Calculations on NaFe₂O₄ in P2/m with r²SCAN+U yield a crystal density of 4.05 g/cm^3.
Calculations on NiO in Fm3̄m (double counting: following, kelvin: 600) with PBEsol+DMFT at 600 K yield a percentage of magnetic-ion-derived states at the poorer edge of the DMFT gap Eg, reported as 0 if Eg is zero or set by a wide band of 0.0 %.
With PET-OMat-S (machine-learned potential), we obtain for W₂NbCN₂ in P3m1 (remark: without LO-TO splitting) a maximum zone-center phonon frequency (no LO-TO splitting) of 694 cm⁻¹.
As measured, CuRhO2 (3-layer polytype, R-3m) has a band gap of 1.9 eV (powder, absorption edge in diffuse reflectance). With DD-r²SCANH with spin-orbit coupling, we obtain for CuRhO2 in P63/mmc a computed bandgap energy of 1.87 eV.
With PET-OMAD-S (machine-learned potential), we obtain for AgMo₃ in P4/mmm a volume per atom of 15.7 Å³/atom.
With r²SCAN+rVV10, we obtain for CaSnSiS₄ in Pnma a volume per atom of 25.0 Å³/atom.
In the lab, ZnSe (F-43m) shows a volume of 22.55 Å³/atom (diffraction). Calculations on zinc-blende ZnSe in F-43m with PBEsol yield a volume per atom of 22.3 Å³/atom.
With r2SCAN, we obtain for Zr₂BeB₃ in Pmma (spin polarization neglected) a crystal density of 5.63 g/cm^3, a cohesive energy (E_coh) of 6.46 eV/atom and a Fermi-level density of states of 0.21 per eV per atom.
Measurements on unstrained Na2Te (Fm-3m) find a density of 2.9 g/cm³. With PBEsol, we obtain for Na2Te in Fm-3m (-1.6% biaxial strain in the (001) plane) a crystal density of 3.102 g/cm^3, a mean nearest-neighbor separation of 3.114 Å, a minimum distance from Te to its nearest neighbors of 3.114 Å, a distance from tellurium to the furthest atom in its first coordination sphere of 3.114 Å and an εzz (z normal to the (001) plane) of 1.265 %.
Calculations on Ti(PO₄)Cl in P4/nmm with HSE06 yield a computed Eg (direct) of 4.25 eV.
With mBJ, we obtain for BGaP₂ in P4̄m2 an electron effective mass of 0.28 m_e.
With r2SCAN, we obtain for WBeB in P6̄m2 a ΔEf of -0.29 eV/atom.
With HSE06, we obtain for ZnGa2P4 in C2 a computed Eg (direct) of 1.34 eV.
Calculations on LiNiO2 in C2/m with r²SCAN+rVV10 yield a volume per atom of 8.2 Å³/atom.
Calculations on rock-salt SrTe in Fm3̄m with WC yield a directional harmonic mean hole mass ⟨1/mh*⟩⁻¹ of 0.329 m_e.
Calculations on La₃Cu₃Sb₄ in I4̄3d with G0W0 from r²SCAN yield a computed direct–fundamental quasiparticle gap difference (G₀W₀, electron–hole interaction neglected) of 0.06 eV.
With optB86b-vdW, we obtain for LuZrO₃Cl in P4/nmm a volume per atom of 14.0 Å³/atom.
With AM05, we obtain for CdZn₂S₃ in P3m1 a directional harmonic mean hole mass ⟨1/mh*⟩⁻¹ of 0.409 m_e.
Calculations on Ba₅In₂Sb in I4/mcm with r²SCAN+rVV10 yield a crystal density of 5.13 g/cm^3, a cohesive energy (E_coh) of 3.12 eV/atom and a Fermi-level density of states of 0.723 per eV per atom.
Calculations on Y₂SiCl₂ in R3̄m with r²SCAN+rVV10 yield a crystal density of 3.52 g/cm^3, a formation energy with respect to competing phases of -16 meV atom⁻¹ and a cohesive energy (E_coh) of 5.09 eV/atom.
Calculations on a freestanding sheet of β-H₂CdO₂ (layer count 2) with rev-vdW-DF2 yield a cleaving energy of 0.48 J m⁻².
With r²SCAN+rVV10, we obtain for LaScSi in I4/mmm a largest local moment of 0.25 μB, a spontaneous magnetization of 0.15 T, a magnitude of the spin polarization at the Fermi level of 60 % and an E(lowest non-FM order) − E(FM) of 35 meV per magnetic atom.
With r2SCAN, we obtain for Ca₄Ag₄Cd in I4/mmm a crystal density of 4.78 g/cm^3, a formation energy with respect to competing phases of 25 meV atom⁻¹, a cohesive energy (E_coh) of 2.61 eV/atom and a Fermi-level density of states of 0.49 per eV per atom.
Calculations on CdSb₇As in P3m1 with r²SCAN+rVV10 yield a ΔEf of 0.04 eV/atom.
Experiment gives BaS (Fm-3m) at ambient pressure a volume of 32.58 Å³/atom (diffraction). Calculations on B1 BaS (external pressure of 1.5 GPa) with PBEsol+D3(BJ) yield a volume per atom of 30.1 Å³/atom.
With SevenNet-0 (machine-learned potential), we obtain for PtCuAl₃ in P3m1 a minimum optical phonon frequency ω_min at the Γ point (imaginary modes negative) of 86.66 cm⁻¹.
Calculations on K in Im-3m with LDA yield a D(E) averaged from about 0.4 eV below to about 0.4 eV above EF of 0.738 states/eV per atom.
Calculations on cristobalite-type BPO₄ with G0W0 from r²SCAN yield a lowest direct QP gap from one-shot GW starting from r2SCAN of 11.51 eV and a direct QP gap minus fundamental QP gap (G_0W_0 from r2SCAN) of 0.26 eV.
Calculations on RbPt₂ in Fd3̄m with r2SCAN yield a crystal density of 12.85 g/cm^3, a formation energy with respect to competing phases of 164 meV atom⁻¹, a cohesive energy (E_coh) of 4.15 eV/atom and a Fermi-level density of states of 0.39 per eV per atom.
In the lab, Na2Ca2(CO3)3 (Amm2) shows an optical gap of 6.05 eV (powder, UV cutoff edge in diffuse reflectance). With an optimally tuned hybrid, we obtain for Na2Ca2(CO3)3 in Amm2 a computed bandgap energy of 8.83 eV.
Calculations on ScPt₂In in R3̄m with r2SCAN yield a computed bandgap energy of 0.00 eV.
Experimentally, unstrained AgIn2 (C16, I4/mcm) has a band gap of 0 eV (a metal, no gap). Calculations on phi-AgIn₂ (-1% (001) biaxial strain) with AM05 yield a computed bandgap energy of 0.00 eV.